{"formula": "Li2CoS2", "sg": "I2_12_12_1", "xc": "PBEsol", "magnetization M [μB/atom]": 0.00}
{"formula": "LiRaTeF", "sg": "P4/nmm", "xc": "HSE06", "volume per atom [Å^3/atom]": 26.2}
{"formula": "zinc-blende BP", "xc": "PBEsol", "compression modulus [GPa]": 169, "experiment": "bulk modulus = 173 GPa (zinc blende, elastic measurements)"}
{"formula": "TlLuZrF10", "sg": "P2_1", "xc": "HSE06", "calculated direct gap E_g^dir [eV]": 5.45}
{"formula": "Bi2GeTe4", "sg": "R-3m", "xc": "HSE06", "calculated direct gap E_g^dir [eV]": 1.14, "experiment": "band gap = 0.18 eV"}
{"formula": "NaLaMgH6", "sg": "P3", "xc": "r2SCAN with spin-orbit coupling", "r2SCAN spin splitting at the conduction band minimum [meV]": 6, "r2SCAN spin splitting at the valence band maximum [meV]": 13, "r2SCAN VBM valley splitting [meV]": 13}
{"formula": "TeSe2", "sg": "C2", "case": "start: r²SCAN", "xc": "G0W0 from r2SCAN", "minimum direct G0W0 band gap (r2SCAN starting point) [eV]": 0.74, "difference between the direct and fundamental band gaps (G0W0 from r2SCAN) [eV]": 0.03}
{"formula": "cubic SrF2", "xc": "HSE06", "volume per atom [Å^3/atom]": 16.4, "experiment": "volume = 15.54 Å³/atom (diffraction)"}
{"formula": "Na2HgO2", "sg": "I4/mmm", "xc": "PBE", "remark": "doubtful", "reciprocal of the direction-averaged inverse hole effective mass [mₑ]": 1.928}
{"formula": "LiCuO2", "sg": "C2/m", "case": "temperature: 300", "xc": "Boltzmann equation in PBEsol", "average lattice thermal conductivity at 300 K (PBEsol) [W m⁻¹ K⁻¹]": 13.9}
{"formula": "Mg4CdZnN4", "sg": "R-3m", "xc": "r2SCAN", "ρ_calc [g cm⁻³]": 3.86, "decomposition energy (negative if stable) [meV/atom]": 80, "crystal binding energy relative to isolated atoms [eV/atom]": 3.42}
{"formula": "KMn2SbSe", "sg": "C2/m", "xc": "r2SCAN+rVV10", "conduction-band effective mass [mₑ]": 1.31}
{"formula": "Ti2B2C", "sg": "R-3m", "xc": "r2SCAN", "ρ(300 K) for 8 nm × 8 nm wire from r2SCAN [μΩ·cm]": 37.1}
{"formula": "SrCaSi", "sg": "P-62m", "xc": "HSE06", "calculated electronic band gap [eV]": 0.24}
{"formula": "RbBiSbF7", "sg": "P2_1", "xc": "HSE06", "calculated electronic band gap [eV]": 5.81}
{"formula": "Na7Al3O8", "sg": "P-1", "xc": "r2SCAN+rVV10", "ΔE_f [eV/atom]": -2.40}